compound  symmetry  case  functional  remark  result  expt.
SrAgTiTaO6  R3, no. 146  -  DD-r²SCANH with spin-orbit coupling  -  theoretical band gap Eg 3.59 eV  -
CsKNa2S2  P4mm, no. 99  -  r²SCAN+rVV10  -  effective mass of holes in the a–b plane 1.8 mₑ; hole effective mass along c 4.8 mₑ  -
niobium titanium phosphate (TiNb(PO4)3)  R3c, no. 161  p-type transport  r²SCAN + spin-orbit coupling  The holes are so heavy that they may hop rather than move in bands, which the calculation assumes  Seebeck coefficient (1e+18 cm⁻³ doping, 600 K) 793 μV K⁻¹; Seebeck coefficient (1e+19 cm⁻³ doping, 600 K) 594 μV K⁻¹; Seebeck coefficient (1e+20 cm⁻³ doping, 600 K) 396 μV K⁻¹; Seebeck coefficient (1e+21 cm⁻³ doping, 600 K) 200 μV K⁻¹  -
La2SnSe5  Pbam  -  r²SCAN+rVV10  -  4p orbital population per Se atom (occupied states) 4.5; occupied Se 4p band center relative to the Fermi level -2.75 eV  -
La2RhIn8  P4/mmm, no. 123  -  r²SCAN  -  La-5d N(EF) per eV per La atom 0.47; La-4f N(EF) per eV per La atom 0.13; Rh-4d N(EF) per eV per Rh atom 0.36; In-5s N(EF) per eV per In atom 0.073; In-5p N(EF) per eV per In atom 0.25  -
HfNi4Al3  P4/mmm, no. 123  -  HISS  -  mean density of states in a window of roughly ±0.4 eV centred on EF 0.337 states/eV per atom  -
NaSbS2  C2/m  -  r²SCAN  -  theoretical direct band gap with SOC 0.59 eV  NaSbS2 (alloy, Fm-3m): smallest direct gap 2.0 eV (film, optical absorption)
Al3Sc(111) on top of layered boron nitride-structured BN(0001)  -  -  r²SCAN+rVV10  this method failed its lab check  ideal work of separation 0.33 J m⁻²; metal–substrate work of adhesion Wa (not exceeding 2σ_metal) 0.33 J m⁻²; angle of contact 142 deg  -
(110)-oriented Ag2GeS2Se surface  Cmc2_1, no. 36  6.0 Å thick film  HSE  -  specific surface energy 0.26 J m⁻²  -
amorphous Zn60Sn23In17 oxide  -  -  r²SCAN+rVV10  a learned potential made the glass  mass per unit volume 6.170 g/cm^3; elastic modulus (E) 104.087 GPa; mean coordination of the cations 4.831; avg. bond length 2.040 Å; per-atom formation energy -1.658 eV atom⁻¹  -
Mg4GeSiO8  P3m1  on the lattice of Mg4SnSiO8  HSE06+BSE  -  lowest direct exciton binding energy 0.923 eV; BSE refractive index at 589 nm 1.722  -
silver niobium oxide (AgNbO3)  Pm-3m, no. 221  -  r²SCAN + spin-orbit coupling  -  Seebeck coefficient S of the undoped material at 900 K -818 μV K⁻¹  -